First-principles data

Ba₂NCl [R3m] by r²SCAN+rVV10 → electron effective mass 0.70 m_e
PuTl₂Cs₃O₆ [C2/m] by DFT (r2SCAN) → electron effective mass 6.00 m_e
HgCd₂SSe₂ [P3m1] by r²SCAN+SOC → electron effective mass 0.05 m_e
AgYSe₂ [C2/m] by DFT (r2SCAN) (remark: doubtful) → electron effective mass 0.83 m_e
TaCu₂LaBa₂O₈ [P4/mmm] by DFT (r2SCAN) → electron effective mass 0.98 m_e
Mg₄Ge₃Se₅Te₂ [R3m], biaxially strained by -3% in the (0001) plane, cell otherwise fixed by DFT (PBEsol) → electron effective mass 0.23 m_e
Al₃In₂P₄Sb [R3m] by DFT (r2SCAN) (remark: doubtful) → electron effective mass 0.36 m_e
Ga₇P₆As [R3m] by MGGAC → electron effective mass 0.34 m_e
YCe₂K₃S₆ [C2/m] by r²SCAN+rVV10 → electron effective mass 1.30 m_e
Li3BN2 [P42/mnm] by DFT (r2SCAN) → electron effective mass 0.75 m_e
Bi3AlMo2O12 [C2/c] by DFT (r2SCAN) → electron effective mass 4.70 m_e
SiGeN2 [Pmn21] by vdW-DF2 → electron effective mass 0.43 m_e
bismuthinite (Bi₂S₃) [Pnma] by r²SCAN+rVV10 → electron effective mass 0.51 m_e; vs expt.: electron mass 0.76 m_e (polycrystal, 3.4e+19 carriers per cm³, 295 K)
CmBS₃ [Pna2₁] by DFT (r2SCAN) → electron effective mass 3.40 m_e
AlCd₂KS₄ [I4̄2m] by AK13 → electron effective mass 0.31 m_e
PdV₂BaO₈ [P3̄] by DFT (r2SCAN) → electron effective mass 3.26 m_e